At the r2SCAN+rVV10 level, the calcium magnesium sulfide CaMgS2 [R-3m, no. 166] shows a volume of 20.1 Å³/atom.
According to r2SCAN+rVV10, Na2O2 [P-6m2] has a volume of 12.1 Å³/atom. Measurements on Na2O2 (P-62m) find a volume of 12.40 Å³/atom (diffraction).
According to DFT-r2SCAN, LiLaSnP2 [C2/m] has a net magnetic moment of 0.00 μB/atom.
According to r2SCAN+rVV10, CsTlHgF6 [P312] has a shear modulus of 5 GPa and a Young's modulus of 15 GPa.
According to PBE0@PBE, zincblende BP [F-43m, no. 216] (under uniaxial strain of +2.4% in the [001] direction) has a theoretical smallest direct gap of 4.808 eV. As measured, BP (F-43m) has a smallest direct gap of 4.25 eV (film, photo- and electroreflectance).
At the r2SCAN+rVV10 level, Na2B3N3S [P321] shows a density of 2.01 g/cm³, an energy above competing phases of 76 meV/atom and a cohesive energy of 5.58 eV/atom.
According to DFT-PBEsol, Au2CuIn intermetallic [P3m1, no. 156] has a lowest optical phonon at the zone centre (negative if imaginary) of 49.31 cm⁻¹.
At the DFT-PBE level, Lu3O3BrCl2 [Pmmn, no. 59] shows a net magnetic moment of 0.00 μB/atom.
According to DFT-r2SCAN, the calcium osmium boride CaOs2B2 [Fdd2, no. 43] has a density of 10.06 g/cm³, an energy above competing phases of 40 meV/atom, a cohesive energy of 6.45 eV/atom and a states at Fermi level of 0.20 per eV per atom.
At the DFT-HSE06 level, the copper aluminum selenide CuAlSe2 [Pmc21, no. 26] shows a net magnetic moment of 0.00 μB/atom.
According to r2SCAN+rVV10, RbSCN [P4/nmm, no. 129] has a change of the mean refractive index with pressure of 28.47 10⁻³ per GPa, a largest stress-optic coefficient of 42 per TPa, a largest acousto-optic figure of merit for longitudinal sound of 27.11 10⁻¹⁵ s³/kg and a largest Brillouin figure n⁷p²/ρv of 739.7 10⁻⁹ m² s/kg.
At the r2SCAN+rVV10 level, the lanthanum thorium silicide La2ThSi2 [P4/mbm, no. 127] shows a largest atomic moment of 0.30 μB, a magnetisation of 0.12 T, a size of the spin polarisation at Fermi level of 18 % and a lead of parallel spins over the best other order of 7 meV per magnetic atom.
At the rev-vdW-DF2 level, the lead gallium iodide Pb2GaI5 [P3m1, no. 156] shows a formation energy of -0.55 eV/atom.
According to DFT-r2SCAN, Rb4CdO3 [R3c] has a net magnetic moment of 0.00 μB/atom.
According to DFT-HSE06, the barium silver telluride Ba3Ag2Te6 [Imm2, no. 44] has a theoretical least direct gap of 1.06 eV.
At the DFT-r2SCAN level, Mg4Rh3Au intermetallic [Im-3m, no. 229] shows a density of states within about 0.4 eV of the Fermi level of 0.395 states/eV per atom and an energy of mixing from MgRh and MgAu in the Pm-3m structure of -36.74 meV/atom.
At the DFT-HSE06 level, alpha-MnSe [Fm-3m] shows a theoretical band gap of 2.31 eV. In the lab, it shows a band gap of 2.5 eV (NaCl type).
At the r2SCAN level, As-doped CdTe (10^17.8 cm⁻³) grown at 420 °C with an anion share of 0.2 (remark: in holes, at the solubility limit) shows a log10 of the doping limit per cm³ of 18.69.
At the HSE06 with PBE spin-orbit shift and PBE potential alignment level, the cation-first AlSb/GaSb interface with GaSb under −2.25% strain (remark: positive if it keeps its carrier in the second material) shows a valence band offset of 0.406 eV and a conduction band offset of 0.137 eV.
At the PBE+D3(BJ) level, a 2D slab of zirconium molybdenum sulfide ZrMoS4 [Pmmn, no. 59] (1L) shows a cleavage energy of 0.50 J/m2.
At the DFT-r2SCAN level, ThHg2 [P63/mmc] shows a formation energy of -0.36 eV/atom.
At the DFT-r2SCAN level, LaSeS [C2/m, no. 12] shows a density of 4.93 g/cm³ and a cohesive energy of 5.22 eV/atom.
According to DFT-r2SCAN, the silver copper antimonide AgCu2Sb [P-6m2, no. 187] has a resistivity times mean free path, ρλ (in the basal plane) of 8.803 10⁻¹⁶ Ω m² and a resistivity times mean free path, ρλ (along c) of 7.888 10⁻¹⁶ Ω m².
According to DFT-PBE, the cesium uranium telluride CsU2Te6 [Immm, no. 71] has a density of 6.84 g/cm³, an energy above competing phases of -53 meV/atom, a cohesive energy of 3.80 eV/atom and a states at Fermi level of 1.31 per eV per atom.